Calculations on Sn3Pb3Si2 (space group P3m1) with DFT (LDA) yield an incompressibility of 48 GPa.
Calculations on SrAg4F12 (space group Im-3m) with DFT (r2SCAN) yield a real part of the dielectric function at 633 nm of -4.5 and an imaginary relative permittivity (2nk) at 633 nm of 1.1.
With DFT-PBEsol, we obtain for CrOF2 (space group P4/mmm) (remark: not the ground state) a density of states N(E) averaged over approximately E_F ± 0.2 eV of 0.227 states/eV per atom, an average electron speed at the Fermi level of 4.721 10⁵ m/s, a spin polarisation in the vicinity of the Fermi level of 85.23 %, a Hill-averaged shear modulus G_H of 79.00 GPa, an E_Hill of 201.1 GPa and a single-crystal elastic constant C11 of 325.0 GPa.
Experiment gives NiAl2O4 (Fd-3m) a formation enthalpy of -1915.9 kJ/mol (298 K). With r²SCAN+U, we obtain for NiAl2O4 (space group Imma) a ΔH_f of -2.77 eV per atom.
In the lab, unstrained V2O3 (R-3c) shows a volume of 9.86 Å³/atom (diffraction). With MACE-MPA-0 (machine-learned potential), we obtain for corundum-type V2O3 (space group R-3c) (+1% biaxial strain in the (11-20) plane) a volume per atom of 10.8 A^3/atom.
With r²SCAN+rVV10, we obtain for Cu2MgAlTe4 (space group I-42m) a ΔH_f of -0.43 eV per atom.
Calculations on Rb4Bi3SbF16 (space group P1) (no spin) with DFT (r2SCAN) yield a calculated band gap E_g of 4.75 eV.
Calculations on Cu2CdSiSe4 (space group P-42m) with DFT (r2SCAN) yield a r2SCAN high-frequency relative permittivity of 8.76.
Calculations on the (001) surface plane of Rb2RuO4 (space group Pnma) (Rb termination above 2 O, from the bulk band edges) with DFT (r2SCAN) yield a valence band maximum below the vacuum level of 3.50 eV.
Calculations on V4ZnC2As (space group P-6m2) with DFT (LDA) (remark: doubtful: it includes the strain energy of another functional's geometry) yield a ΔH_f of -0.50 eV per atom.
With DFT (r2SCAN), we obtain for Ca2Au3GaAl4 (space group P-4m2) a real part of the dielectric function at 633 nm of -12 and an imaginary relative permittivity (2nk) at 633 nm of 19.
With DFT (r2SCAN), we obtain for SrCo2AsP (space group I4mm) a real part of the dielectric function at 633 nm of 1.3 and an imaginary relative permittivity (2nk) at 633 nm of 12.
With MACE-MPA-0 (machine-learned potential), we obtain for Ir5Pd (space group P4/mmm) an incompressibility of 344 GPa.
With DFT (r2SCAN), we obtain for K4Pa3SnO12 (space group Im-3m) an average net Bader charge per K atom of 0.85 e, an average net Bader charge per Pa atom of 2.96 e, an average net Bader charge per Sn atom of 2.54 e and an average net Bader charge per O atom of -1.24 e.
With HSE06+SOC, we obtain for valence-band holes in Ba4ZrTi3O12 (space group I4mm) a thermopower at 300 K for a doping level of 1e+18 cm⁻³ of 634 μV/K, a thermopower at 300 K for a doping level of 1e+19 cm⁻³ of 437 μV/K, a thermopower at 300 K for a doping level of 1e+20 cm⁻³ of 245 μV/K and a thermopower at 300 K for a doping level of 1e+21 cm⁻³ of 80 μV/K.
Calculations on Sr2RhPdGa4 (space group Amm2) with DFT (r2SCAN) yield a per-atom electron population of the occupied Ga(4p) states of 2.3 and a gallium 4p band centre (filled states only, Fermi level at zero) of -2.65 eV.
With r²SCAN+rVV10 with HSE06 band edges, we obtain for Li on Hg's site in Mg3HgSe4 (space group P-43m) (in the growth that favours it most) (remark: further charges may be stable) a midgap formation energy of 0.47 eV.
With r²SCAN+rVV10 with HSE06 band edges, we obtain for the barium peroxide (001)/gadolinium tantalate (001) heterojunction (remark: 4f levels left out) a valence band lineup (BaO2 measured from GdTaO4) of 1.34 eV and a conduction band lineup (BaO2 measured from GdTaO4) of -0.408 eV.
Calculations on Ti6Co2N (space group P2_1/c) with DFT (r2SCAN) yield an unscreened plasma frequency of 1.51 eV, an rms Fermi velocity ⟨v_F²⟩^(1/2) of 1.25 ×10⁵ m/s, a ρλ of 28.9 ×10⁻¹⁶ Ω m², a minimum plasma energy ħω_p of 1.35 eV, a largest principal plasma frequency of 1.61 eV and a product of resistivity and electron mean free path along the most favourable axis of 24.8 ×10⁻¹⁶ Ω m².
With DFT (r2SCAN), we obtain for V7W6 (space group R-3m) a density of states at the Fermi level of 0.68 per eV per atom.
Calculations on Sc7Sn3C2 (space group Cmmm) with DFT (r2SCAN) yield a real part of the dielectric function at 633 nm of 8.3 and an imaginary relative permittivity (2nk) at 633 nm of 18.
Calculations on HfZr2Pt4Sb4 (space group I-42m) (at 300 K) with DFT (r2SCAN) yield a lattice thermal conductivity (k_L) of 8.1 W/m·K, an isotope-pure lattice thermal conductivity (LTC) of 8.2 W/m·K, a lattice thermal conductivity κ_L for 100 nm grains of 4.1 W/m·K, a phonon thermal diffusivity of 4.7 mm²/s, a C_V/V of 1.72 MJ/(m³ K) and a C_v-weighted anharmonic phonon linewidth as % of frequency of 0.48.
Calculations on ZnTcO3 (space group R3c) with DFT (r2SCAN) yield a density of 6.59 g/cm³, an E_compound − E_competing phases of 43 meV per atom and a cohesive energy E_c of 4.86 eV per atom.
Calculations on TaFeB2 (space group Pnma) with DFT (r2SCAN) yield a total magnetic moment per atom of 0.00 Bohr magnetons per atom.
With r²SCAN+rVV10, we obtain for LiICl6 (space group C2/m) a volume per atom of 25.3 A^3/atom.
Calculations on Cu3TaTe3S (space group R3m) (temperature: 300) with Boltzmann equation in r²SCAN+rVV10 yield an average κ_L at 300 K (BTE, r2SCAN) of 5.15 W/m·K, a lowest principal lattice thermal conductivity at 300 K from the phonon Boltzmann equation with r2SCAN force constants of 5.11 W/m·K, a κ_L,max/κ_L,min at 300 K (r2SCAN, BTE) of 1.01, an average phonon linewidth-to-frequency ratio at 300 K from the Boltzmann transport equation with r2SCAN of 1.45 % and a relative coherence contribution to the lattice thermal conductivity at 300 K (BTE, r2SCAN) of 0.86 %.
With DFT (r2SCAN), we obtain for Sr6ZnIn5 (space group Cmmm) an average net Bader charge per Sr atom of 1.27 e, an average net Bader charge per Zn atom of -1.07 e and an average net Bader charge per In atom of -1.31 e.
Calculations on PdSO4 (space group C2/c) (at 300 K) with DFT (r2SCAN) yield a phonon frequency at which cumulative κ_lat reaches 50% of the total of 48 cm⁻¹ and a phonon frequency at which cumulative κ_lat reaches 90% of the total of 155 cm⁻¹.
Calculations on Tl3Nd2TbTe6 (space group C2/m) with r²SCAN+rVV10 (remark: 4f levels left out) yield an energy above the ground-state hull of 1 meV per atom, a density of 7.16 g/cm³ and a ΔE_f with SOC of -1.211 eV per atom.
With HSE06+SOC, we obtain for valence-band holes in monoclinic SiP2O7 (remark: The holes are so heavy that they may hop rather than move in bands, which the calculation assumes) a thermopower at 300 K for a doping level of 1e+18 cm⁻³ of 724 μV/K, a thermopower at 300 K for a doping level of 1e+19 cm⁻³ of 525 μV/K, a thermopower at 300 K for a doping level of 1e+20 cm⁻³ of 328 μV/K and a thermopower at 300 K for a doping level of 1e+21 cm⁻³ of 147 μV/K.
Calculations on a substitutional Cl impurity at the O site in NbO(AsO4) (space group P4/n) (site 2c at 0.25 0.25 0.73, in the growth that favours it most) with r²SCAN with HSE06 band edges (remark: further charges may be stable) yield a defect formation energy of the 0 charge state for E_F at the valence band edge of 2.73 eV.
Calculations on L12 Ni3Ge (space group Pm-3m) with DFT (r2SCAN) yield a R(450 nm) of 60 %, a R(550 nm) of 68 %, a R(633 nm) of 72 % and a R(650 nm) of 72 %.